{"compound": "C14H18N2S6", "space_group": "P-1", "method": "r2SCAN+rVV10", "m*h (13° off [110]) [m_e]": 1.6, "m*h (14° off [1−10]) [m_e]": 6.8}
{"compound": "YTaO4(010)/CaGeN2(110) heterostructure", "method": "r2SCAN+rVV10 with HSE06 band edges", "valence band lineup (YTaO4 measured from CaGeN2) [eV]": -2.83, "conduction band lineup (YTaO4 measured from CaGeN2) [eV]": -1.21}
{"compound": "LaClAt2", "space_group": "R3m", "system": "(0001)-plane biaxial strain: +3%", "method": "rev-vdW-DF2", "direction-averaged hole mass mh (harmonic mean) [m_e]": 0.481, "strain energy per atom [meV/atom]": 15.04, "avg. in-plane stress (+ = tension) [GPa]": 2.015}
{"compound": "Cs3LuV2O8", "space_group": "P21/m", "method": "r²SCAN", "atomic volume [Å3/atom]": 19}
{"compound": "Al(OH)2I·2H2O(110) slab", "space_group": "C2/c", "system": "H termination above I, from the bulk band edges", "method": "HSE", "surface ionization potential [eV]": 7.7}
{"compound": "BaCu2Sb2Se6", "space_group": "P-1", "method": "r2SCAN+rVV10", "E_above_hull [meV/atom]": 150, "E_coh [eV per atom]": 3.46, "density [g/cc]": 4.93, "spin-orbit-corrected formation energy per atom [eV per atom]": -0.515}
{"compound": "AlAg", "space_group": "P-6m2", "system": "3 + 3 superlattice", "method": "GGA-PBEsol", "calculated VBM–CBM gap [eV]": 0.0}
{"compound": "Ba2InMoO6", "space_group": "R-3m", "method": "r2SCAN+U", "atomic volume [Å3/atom]": 15}
{"compound": "Zn2SeCl2", "space_group": "P-3m1", "system": "on the lattice of Zn2SCl2", "method": "r2SCAN+D3(BJ)", "lowest q = 0 optical phonon frequency ν_opt (minus sign if imaginary) [cm⁻¹]": 82.07}
{"compound": "Ca4PNSe", "space_group": "Cmcm", "system": "electrons", "method": "HSE06 + SOC", "S (300 K, doping 1e+18 cm⁻³) [uV/K]": -386, "S (300 K, doping 1e+19 cm⁻³) [uV/K]": -197, "S (300 K, doping 1e+20 cm⁻³) [uV/K]": -63}
{"compound": "cubic lutetium digermanate", "method": "r²SCAN", "band center of the strongest IR absorption [cm⁻¹]": 403, "IIR of the strongest band [km/mol]": 5239, "sum of infrared (IR) band intensities [km/mol]": 8756, "highest polar longitudinal optical phonon frequency [cm⁻¹]": 718}
{"compound": "Ba2Y0.25Tm0.75RuO6", "space_group": "Fm-3m", "system": "random-alloy phase", "method": "r²SCAN", "alloy mixing energy E_mix [meV/atom]": 0.2, "interaction parameter Ω [eV per shared site]": 0.010, "net spin magnetic moment excluding 4f moments [μB per atom]": 0.00, "density [g/cc]": 7.20, "(V − V_Vegard)/V_Vegard [%]": -0.1}
{"compound": "CoNi2IrAl4", "space_group": "Pmmm", "method": "GGA-PBEsol", "lowest q = 0 optical phonon frequency ν_opt (minus sign if imaginary) [cm⁻¹]": 126.7, "electron-phonon coupling constant λ": 0.229, "electron mean free path λ (300 K) [nm]": 13.90}
{"compound": "Te2Se", "space_group": "R3m", "system": "two-dimensional (2D) nanosheet, layer count 1", "method": "r2SCAN+D3(BJ)", "cleavage energy Ecl [J/m^2]": 0.4}
{"compound": "cubic perovskite RbPaO3", "system": "temperature: 300", "method": "r²SCAN", "maximum directional lattice thermal conductivity at room temperature from the Boltzmann transport equation with r2SCAN [W/m·K]": 7.98, "κL (avg., isotopically pure, 300 K, r2SCAN-BTE) [W/m·K]": 8.01, "proportion of heat-carrying phonon scattering due to four-phonon interactions in an r2SCAN BTE calculation at room temperature [%]": 13.7, "phonon MFP at 50% of cumulative κL at room temperature from the Boltzmann transport equation with r2SCAN [nm]": 15.2, "lattice thermal conductivity along the a axis at room temperature from the Boltzmann transport equation with r2SCAN [W/m·K]": 7.98, "κ_lat,b (300 K, BTE, r2SCAN) [W/m·K]": 7.98}
{"compound": "TlCuSe", "space_group": "P63/mmc", "method": "r²SCAN", "bulk modulus B [GPa]": 48}
{"compound": "cubic barium difluoride", "space_group": "Fm-3m", "experiment": "volume = 19.86 Å³/atom (diffraction)", "method": "PET-MAD-S 1.6 (machine-learned potential)", "atomic volume [Å3/atom]": 20}
{"compound": "Sc3Si(001) slab", "space_group": "P42/n", "system": "Sc (out of ScSi) termination above Si (out of ScSi) and 2 Sc", "method": "r²SCAN", "average surface stress (fxx + fyy)/2 (positive in tension) [N/m]": 0.5}
{"compound": "MgPbSi2Sb4", "space_group": "I-4", "method": "DFT-LDA", "remark": "doubtful: it relaxed to a cell whose proportions differ from the given one's by over 8%", "heat of formation [eV per atom]": 0.1}
{"compound": "TiAs2O7 (titanium pyroarsenate)", "space_group": "C2/c", "system": "As(Ti), under the most favorable growth conditions for the defect", "method": "r2SCAN with HSE06 band edges", "remark": "further charges may be stable", "midgap formation energy [eV]": 0.27}
{"compound": "Cd2Be3S3Se2", "space_group": "Imm2", "method": "r²SCAN", "lowest q = 0 optical phonon frequency ν_opt (minus sign if imaginary) [cm⁻¹]": 42.24}
{"compound": "Ti5Co8Rh2In5", "space_group": "I4/m", "method": "r²SCAN", "density [g/cc]": 8.60, "E_hull (compound itself excluded from the hull) [meV/atom]": 5, "E_coh [eV per atom]": 4.57, "DOS at the Fermi level [per eV per atom]": 0.32}
{"compound": "InGaZnO4 (indium gallium zinc oxide)", "space_group": "P2/m", "system": "Al(Ga)-N(O) pair, alloy in an ordered configuration", "method": "PBE0", "remark": "Al_Ga–N_O(+5) may not be converged; Al_Ga–N_O(+4) has rearranged away from the named sites; Al_Ga–N_O(+4) may not be converged", "ε(5+/4+) − Ev [eV]": 0.50}
{"compound": "C11H11FO2", "space_group": "P21", "method": "HSE", "calculated VBM–CBM gap [eV]": 4.6}